rSCAN run on ZrTiPd in P4/nmm, tetragonal, +1.6% biaxial strain in the (001) plane finished: calculated energy gap = 0.0 eV
B3PW91 run on Y2O2Te in I4/mmm, tetragonal, +1.6% biaxial strain in the (110) plane finished: calculated energy gap = 2.1 eV
PBEsol run on Ni2InSn3 in P42/mcm, tetragonal finished: calculated energy gap = 0.0 eV
HSE06@PBE run on BaSe2 in I4/mmm finished: calculated energy gap = 1.9 eV
r2SCAN run on GeSi2Se6 in C2/c, monoclinic finished: calculated energy gap = 1.5 eV
HSE06 run on Zn2SiO4-III finished: calculated energy gap = 4.7 eV [measured: Zn2SiO4 (willemite, R-3): band gap 5.4 eV]
PBEsol run on BaYCuSe3 in Cmcm, orthorhombic, -1% biaxial strain in the (001) plane finished: calculated energy gap = 0.8 eV
vdW-DF3-opt2 run on Ti3CrB4 in R-3m, rhombohedral finished: calculated energy gap = 0.0 eV
HSE06 run on Ru2NiAl in Fm-3m, +1% biaxial strain in the (001) plane finished: calculated energy gap = 0.0 eV
HSE06 run on LaCeAl2O6 in R32, rhombohedral finished: calculated energy gap = 3.6 eV
HSE06 run on La3PtNTe in P21/m, monoclinic finished: calculated energy gap = 0.0 eV
r2SCAN run on Sc2Ag3Au in P4mm finished: calculated energy gap = 0.0 eV
HSE06 run on scheelite-type CaMoO4 in I41/a finished: calculated energy gap = 4.8 eV [measured: band gap 4.76 eV (single crystal, optical absorption edge)]
HSE06 run on CuNbN2 in R-3m finished: calculated energy gap = 1.2 eV [measured: optical gap 1.3 eV (optical absorption onset)]
HSE06 run on Zr2VTe4 in C2/m finished: calculated energy gap = 0.0 eV
HISS+SOC run on ZrGe in Fm-3m, cubic finished: calculated energy gap = 0.0 eV [measured: ZrGe (Pnma): band gap 0 eV (metallic, no gap)]